- monoclinic In7 Ni4 Y3 [C2/m]: r²SCAN interband ε2 at 0.5 eV 84, interband ε2 at 0.75 eV 61, interband ε2 at 1 eV 41, interband ε2 at 1.25 eV 32, interband ε2 at 1.5 eV 27, interband ε2 at 2 eV 14
- rhombohedral As1 Sc2 Se1 [R-3m], spin-orbit: if heavy: phonons alone in r2SCAN, at 300 K intrinsic (phonon-limited) resistivity ρ at 300 K 18.94 uOhm cm, conduction-electron mean free path at 300 K calculated with r2SCAN plus any correction for spin-orbit interaction 8.2 nm
- chalcopyrite copper aluminum diselenide [I-42d]: GGA-PBEsol computed smallest valence-to-conduction band separation at the same k-point 0.93 eV; vs expt.: band gap = 2.7 eV
- tetragonal Ga1 Rh1 Ti2 [P4/mmm]: r²SCAN logarithmic derivative of the magnetic moment with respect to volume 1.87, hydrostatic bulk modulus 152 GPa
- V2IrPd [Pmmn]: r²SCAN number of electrons in occupied 3d states per V atom 3.8, vanadium 3d band centre (filled states only, Fermi level at zero) -1.93 eV, number of electrons in occupied 5d states per Ir atom 8.0, iridium 5d band centre (filled states only, Fermi level at zero) -3.39 eV, number of electrons in occupied 4d states per Pd atom 9.1, palladium 4d band centre (filled states only, Fermi level at zero) -4.01 eV
- tetragonal Ge2 La1 Nb1 Ta1 [I-4m2]: r²SCAN elastic stiffness constant C11 160 GPa, elastic stiffness constant C12 137 GPa, elastic stiffness constant C13 72.5 GPa, elastic stiffness constant C33 212 GPa, elastic stiffness constant C44 94.0 GPa, elastic stiffness constant C66 98.1 GPa
- triclinic C10H23NO4 [P-1]: r2SCAN+rVV10 electron effective mass at 24° from [110] 1.9 m_0, electron effective mass at 11° from [1−10] 3.5 m_0
- tetragonal Au8 Hf1 [I4/mmm]: r²SCAN bulk modulus B 149 GPa
- hexagonal Hg2 Sb1 Tl6 [P-62m]: r²SCAN average Bader charge of Hg -0.31 e, average Bader charge of Tl 0.18 e, average Bader charge of Sb -0.48 e
- zircon-type yttrium arsenate [I4_1/amd], single point on the r2SCAN geometry: DD-RSH-CAM with spin-orbit coupling computed Eg 8.2 eV
- Lu4Al2O9 [P21/c]: HSE computed smallest valence-to-conduction band separation at the same k-point 5.79 eV, computed band gap with SOC 5.55 eV
- monoclinic Mg1 Pt2 Zn6 [C2/m]: r²SCAN number of electrons in occupied 5d states per Pt atom 9.4, platinum 5d band centre (filled states only, Fermi level at zero) -3.68 eV, number of electrons in occupied 3d states per Zn atom 10, zinc 3d band centre (filled states only, Fermi level at zero) -7.81 eV
- hexagonal B2 Ir6 Sn5 [P-62m]: r²SCAN volumetric expansion from zero-point vibrations relative to the static lattice 0.34 % of volume, average atomic volume at 300 K 16.66 A^3/atom, density ρ at T = 300 K 13.56 g/cc, static bulk modulus 190 GPa, volumetric elastic modulus at 0 K 187 GPa, volumetric elastic modulus at 300 K 182 GPa; vs expt.: volume = 16.18 Å³/atom (diffraction)
- monoclinic Mo1 Ni1 Pd4 [P2/m]: r²SCAN interband ε2 at 3 eV 16, interband ε2 at 5 eV 6.0
- tetragonal La1 Mg1 N3 Ni1 [P4mm]: r²SCAN mean atomic volume 17 A^3/atom
- Sr2AgCuSe2F2 [P-4m2], holes: HSE06 + SOC maximum PF/τ at 300 K with a Seebeck coefficient of at least 100 μV/K in magnitude 7.6 ×10¹⁰ W/(m K² s)
- Rh5Pt [Cmmm]: r²SCAN E_form 0.0 eV per atom
- orthorhombic Co1 Y2 [Pnma]: r²SCAN mean atomic volume 23 A^3/atom
- tetragonal Cu1 Ge1 Ru4 V2 [P4/mmm], element: Ge: r2SCAN, harmonic minimum optical phonon frequency at q = 0 (r2SCAN, imaginary given as negative) 77 cm-1, frequency of the top phonon branch at Γ at the r2SCAN level, ignoring LO-TO splitting 303 cm-1, lowest r2SCAN vibrational frequency among modes that double the unit cell (negative for an imaginary mode) -15 cm-1, wavenumber of the largest imaginary mode at the r²SCAN level (written as negative, 0 if absent) -15 cm-1, maximum phonon wavenumber at the r2SCAN level 303 cm-1
- Y3CuGeSe7 [P63], Y on Ge's site: r2SCAN with HSE06 band edges (remark: further charges may be stable) unpaired electron count at charge 0 1, unpaired electron count at charge -1 0.00
- K2PtCl6-type rubidium hexachlorozirconate (331), terminated by 2 Cl (out of RbCl3), with RbCl (out of RbCl3) and Zr beneath, from the bulk band edges: HSE surface IP 8.1 eV
- SnGeSSe [Pmmn]: PET-OMat-S (machine-learned potential) E_form -0.3 eV per atom
- monoclinic Cl1 K4 Np1 O10 S2 [P2/c]: r2SCAN+U width of the fully spin-polarized energy window below the VBM 1.05 eV, onset of opposite-spin states above the bottom of the conduction band 0.28 eV
- monoclinic Cr4 Ir3 Rh2 [C2/m]: r²SCAN Ir–Ir nearest-neighbor distance 2.61 angstrom, closest Cr–Ir contact distance 2.64 angstrom, closest Cr–Rh contact distance 2.65 angstrom
- M'-yttrium tantalate [P2/c], point defect H_i, at the defect's most favorable μ limit: r2SCAN with HSE06 band edges formation energy at the VBM for charge state +1 -2.00 eV, formation energy at the VBM for charge state -1 6.15 eV
- YPd9Sn2 [P4/mmm]: r²SCAN Y 4d projected DOS at the Fermi level (states/eV per Y atom) 0.16, Pd 4d projected DOS at the Fermi level (states/eV per Pd atom) 0.096, Sn 5s projected DOS at the Fermi level (states/eV per Sn atom) 0.020, Sn 5p projected DOS at the Fermi level (states/eV per Sn atom) 0.16
- tetragonal Al1 Fe2 O4 [P4_122]: r2SCAN+U magnetization M 0.1 μB/atom
- orthorhombic As1 Rh1 Ti1 [Pnma]: r²SCAN number of electrons in occupied 3d states per Ti atom 2.9, titanium 3d band centre (filled states only, Fermi level at zero) -2.14 eV, number of electrons in occupied 4d states per Rh atom 8.3, rhodium 4d band centre (filled states only, Fermi level at zero) -3.14 eV, number of electrons in occupied 4s states per As atom 1.5, arsenic 4s band centre (filled states only, Fermi level at zero) -12.63 eV
- tetragonal Ag2 Nb1 Zn3 [P4/mmm]: r²SCAN D(EF) 0.38 per eV per atom
- cubic La4 Sb3 [I-43d]: PBEsol + SOC energy of the highest-frequency phonon mode 18 meV
- monoclinic Pd1 Pt3 Sb2 [C2/m]: r²SCAN closest Pt–Sb contact distance 2.63 angstrom, closest Pd–Sb contact distance 2.71 angstrom
- hexagonal Al1 In1 S3 [P6_1]: r²SCAN effective mass of electrons 0.77 m_0